Computed values

Rh8Cd5Sn3 (Pm-3m)
functional: DFT (r2SCAN)
compression modulus: 168 GPa

monoclinic CaMg2Sb2 (C2/m)
functional: DFT-PBEsol
compression modulus: 43 GPa

ScAlN2 (P4/nmm), +2.4% biaxial strain in the (001) plane
functional: DFT-PBEsol
compression modulus: 192 GPa

cubic TaMo (Pm-3m), using the WMo cell parameters
functional: DFT (LDA)
compression modulus: 312 GPa

ScGaN2 (P3m1), -2% biaxial strain in the (0001) plane
functional: DFT-PBEsol
compression modulus: 173 GPa

rock-salt PbSe (Fm-3m)
functional: PET-OMAD-S (machine-learned potential)
compression modulus: 48 GPa
measured: bulk modulus = 54 GPa (cubic, from elastic constants)

tetragonal Ta2WRu (P4/mmm)
functional: MACE-MPA-0 (machine-learned potential)
compression modulus: 285 GPa

h-ScN (P63/mmc)
functional: PET-OMAD-S (machine-learned potential)
compression modulus: 163 GPa
measured: ScN (Fm-3m): bulk modulus = 221 GPa (powder, synchrotron XRD in a diamond anvil cell to 53.9 GPa)